Computed values

compound; space group; system; functional; remark; result; observed
Ba2PtIrN2; Pmmm; -; r2SCAN; -; "plasma energy ħω_p 4.7 eV; rms Fermi velocity √⟨v_F²⟩ 0.78 ×10⁶ m/s; Allen–Dynes logarithmically averaged phonon energy 22 meV; α²F(ω)/ω-weighted RMS phonon energy 50 meV; λ⟨ω²⟩ 280 meV²; phonon energy at 50% of the integrated e-ph coupling strength λ 15 meV"; -
AuAsO3; C2/m; at 300 K; r2SCAN; -; "cutoff frequency for 50% of the phonon heat transport 66 1/cm; cutoff frequency for 90% of the phonon heat transport 216 1/cm"; -
Ca2Cr3O8; P-1; -; r²SCAN+U; -; "average self-force constant of Ca 137 N/m; average self-force constant of Cr 409 N/m; average self-force constant of O 213 N/m"; -
HfCoRhAl; F-43m; -; r2SCAN; -; magnitude of the Co spin magnetic moment with spin-orbit coupling 1.37 μ_B; -
SrLu2Se4; Pnma; -; r²SCAN+rVV10 shifted to the HSE06 gap; -; "zero-frequency electronic refractive index 2.51; electronic contribution to the dielectric constant 6.28; n(589 nm) 2.67; optical birefringence (λ → ∞) 0.052; birefringence value (Δn) at λ = 589 nm 0.073; optical absorption edge at 1 μm⁻¹ (direct transitions only) 3.06 eV"; -
rhombohedral Bi2Te3; R-3m; -1.5% uniaxial strain along [11-20]; rVV10; without LO-TO splitting; top zone-centre optical mode 134 1/cm; unstrained Bi2Te3 (rhombohedral tetradymite-type, R-3m): highest zone-centre phonon 138.7 cm⁻¹ (single crystal, 15 K, polarized Raman)
MnOCl; P21/m; -; r²SCAN+U+rVV10; -; "O NQCC (absolute value) 3.12 MHz; highest O NQR frequency 0.878 MHz; electric field gradient Vzz at Cl -10.3 ×10²¹ V/m²; Cl quadrupolar asymmetry parameter ηQ 0.98; Cl NQCC (absolute value) 20.3 MHz; highest Cl NQR frequency 11.7 MHz"; -
GdRhSi(101); Pnma; Gd2Si termination above Rh; r2SCAN; -; surface energy γ 1.13 J/m2; -
hexagonal TbPdAl(0001); -; Pd2Al3 termination above Tb3Pd; r2SCAN; -; E_vac − EF 4.57 eV; -
Rh5B2; C2/c; -; r2SCAN; -; product of resistivity and electron mean free path along the least favourable axis 16.1 ×10⁻¹⁶ Ω m²; -
Mg4Au5Sn; P4/mmm; -; r2SCAN; -; "interband imaginary permittivity ε″ at 3 eV 5.4; interband imaginary permittivity ε″ at 5 eV 2.9"; -
Mg3Ir4Ge4; Immm; -; r2SCAN; -; volume 16.0 Å³/atom; -
RbSn2MoF8; P-1; -; r²SCAN+U; -; "hole effective mass at 4° from [110] 13 mₑ; valence-band hole effective mass at an angle of 6° to the reciprocal axis c* 25 mₑ"; -
CaAlBr6; Fm-3m; -; LDA; -; enthalpy of formation -1.41 eV/atom; -
CaAg2Te2; P-3m1; -; HSE06 + spin-orbit coupling; -; intrinsic Seebeck coefficient at 900 K with DOS scattering -842 μV K⁻¹; -
Ba2PtAu3In4; P-4m2; -; r2SCAN; -; "intensity reflection coefficient at 450 nm 55 %; intensity reflection coefficient at 550 nm 68 %; intensity reflection coefficient at 633 nm 69 %; intensity reflection coefficient at 650 nm 69 %"; -
Ba8NiPdAu2(10-1); P2/m; 2 Ba termination above 2 Ba and NiPdAu2; r2SCAN; -; surface energy γ 0.37 J/m2; -
Zr3Ni2PdZn3; P-62m; -; r2SCAN; -; "elastic stiffness C11 215 GPa; elastic stiffness C12 106 GPa; elastic stiffness C13 122 GPa; elastic stiffness C33 163 GPa; elastic stiffness C44 65.7 GPa"; -
Mo3Se3S2Te; P1; -; r²SCAN+rVV10; -; enthalpy of formation -0.63 eV/atom; -
Ruddlesden-Popper Ca3Ti2O7; -; -; r²SCAN+rVV10; -; enthalpy of formation -3.46 eV/atom; formation enthalpy -3950.5 kJ/mol (298 K)
Y6GeP2S3; C2/m; -; r2SCAN; -; "G 59.8 GPa; Young's modulus (Y) 146 GPa; Poisson coefficient 0.22; volumetric mass density 4.68 g/cm^3; bulk modulus −V(∂P/∂V) 87.2 GPa; universal elastic anisotropy index 0.49"; -
Nb2Cu3Zn; P63/mmc; -; r2SCAN; -; "Nb 4d PDOS at EF (states/eV/Nb atom) 1.44; Cu 3d PDOS at EF (states/eV/Cu atom) 0.19; Zn 3d PDOS at EF (states/eV/Zn atom) 0.025"; -
TiNiAg; I4mm; -; r2SCAN; -; "Ti 3d PDOS per atom integrated over occupied states 2.9; band center ε_3d − EF of occupied Ti states -2.20 eV; Ni 3d PDOS per atom integrated over occupied states 8.9; band center ε_3d − EF of occupied Ni states -2.15 eV; Ag 4d PDOS per atom integrated over occupied states 9.7; band center ε_4d − EF of occupied Ag states -5.61 eV"; -
Sr2PtTeO6; C2/m; electron carriers; HSE06 + spin-orbit coupling; -; "thermopower S with 1e+18 carriers/cm³ at 300 K -491 μV K⁻¹; thermopower S with 1e+19 carriers/cm³ at 300 K -300 μV K⁻¹; thermopower S with 1e+20 carriers/cm³ at 300 K -160 μV K⁻¹; thermopower S with 1e+21 carriers/cm³ at 300 K -98 μV K⁻¹"; -
FeCo7; P4/mmm; -; r2SCAN; -; "interband imaginary permittivity ε″ at 0.5 eV 55; interband imaginary permittivity ε″ at 0.75 eV 38; interband imaginary permittivity ε″ at 1 eV 26; interband imaginary permittivity ε″ at 1.25 eV 25; interband imaginary permittivity ε″ at 1.5 eV 22; interband imaginary permittivity ε″ at 2 eV 22"; -
MnHfSe3; Ama2; -; HSE06; -; calculated monolayer band gap 1.70 eV; -
SrAl12; I4/mmm; -; r2SCAN; -; "color coordinate L* 94; CIE a* 0.00; colour coordinate b* -1; chroma in the CIE L*a*b* colour space 1"; -
Ru2VO6; P-421m; -; PBEsol; -; volume 10.0 Å³/atom; -
C2H9N5O7; P-1; -; r²SCAN+rVV10; -; "m*_DOS (electrons) 14 mₑ; Nc at 300 K 1.4e+21 cm^-3; CB1–CB2 separation 0.01 eV; hole effective mass 2.7 mₑ; hole density-of-states effective mass 3.2 mₑ; effective density of states at the valence band edge at 300 K 1.5e+20 cm^-3"; -
GdTe2; P4/nmm; -; r²SCAN+rVV10; -; "Te–Te nearest-neighbor distance 3.14 Å; dNN(Gd–Te) 3.20 Å"; -
Ba2N2H; C2/c; -; SevenNet-0 (machine-learned potential); -; softest optical mode frequency at q = 0 (negative if unstable) 62.93 1/cm; -
Pd2Te3; R-3m; -; r²SCAN+rVV10; -; "mean net atomic charge of Pd from Bader analysis -0.14 e; mean net atomic charge of Te from Bader analysis 0.10 e"; -